Simulation summary

P4O6S (space group P2_1/c) by r2SCAN+rVV10 shifted to the HSE06 gap => refractive index at 589 nm (along b) 1.81, refractive index at 589 nm (nearly perpendicular to the ab plane) 1.82, refractive index at 589 nm (at 6° from a) 1.97
HgCdTe2 (mercury cadmium telluride) (space group P3m1), electron transport by r2SCAN + spin-orbit coupling (remark: The undoped crystal's own electrons and holes change the coefficient by 10 μV/K or more up to 10¹⁸ per cm³ at 600 K and up to 10¹⁹ at 900 K, and the second set's often at heavier doping and lower temperature too. Those values hang on the gap, and on giving electrons and holes the same relaxation time. r2SCAN usually makes a gap too narrow. HSE06 gives these bands a gap of 0.34 eV) => Seebeck coefficient at 900 K (doping 1e+18 per cm³) -87 μV/K, Seebeck coefficient at 900 K (doping 1e+19 per cm³) -102 μV/K
film of rhombohedral Bi2Te2Se(0001) on tetragonal Ga2AsP(100) [zincblende (110)] by r2SCAN+rVV10 => work of separation 0.30 J/m², shortest distance across 3.01 Å
C6H2B2Cl2S4 (space group P-1), at 2 GPa by r2SCAN+D3(BJ) (remark: doubtful) => hole mass (harmonic mean over directions) 0.816 m_e
SnPtS4 (tin platinum sulfide) (space group P3m1) by PET-OMAD-S+D3(BJ) (machine-learned potential) (remark: doubtful: it relaxed to a cell whose proportions differ from the given one's by over 8%) => volume 19 Å³ per atom
rhombohedral thulium carbodiimide (01-12) by r2SCAN+rVV10 => surface energy 0.7 J/m²
Ca2LaNbO6 (calcium lanthanum niobium oxide) (space group Pc), Ca-on-La antisite defect (Ca_La) by HSE06 hybrid DFT (remark: further charges may be stable) => transition level above valence band (+1/-1) 0.82 eV, transition level below conduction band (+1/-1) 4.28 eV
Si4AsN3O2 (space group P1), 42% unlike-species pairs, P1 ordering by GW (G₀W₀@HSE06) => theoretical band gap 5.3 eV
K7CaY2B15O30 (space group R32) by r2SCAN meta-GGA => volume 14 Å³ per atom; vs expt.: volume = 13.71 Å³/atom (296 K, diffraction)
tvalchrelidzeite (Hg3SbAsS3) by r2SCAN+rVV10 => electron effective mass 0.56 electron masses
beta-SnS (space group Cmcm), +2% biaxial strain in the (010) plane by r2SCAN meta-GGA => volume 25 Å³ per atom; vs expt.: unstrained SnS (Pnma): volume = 24.54 Å³/atom (diffraction)
MgHg3S4 (magnesium mercury sulfide) (space group I-42m) by r2SCAN meta-GGA => density 6.23 g/cm³, energy above competing phases 38 meV/atom, cohesive energy 2.43 eV/atom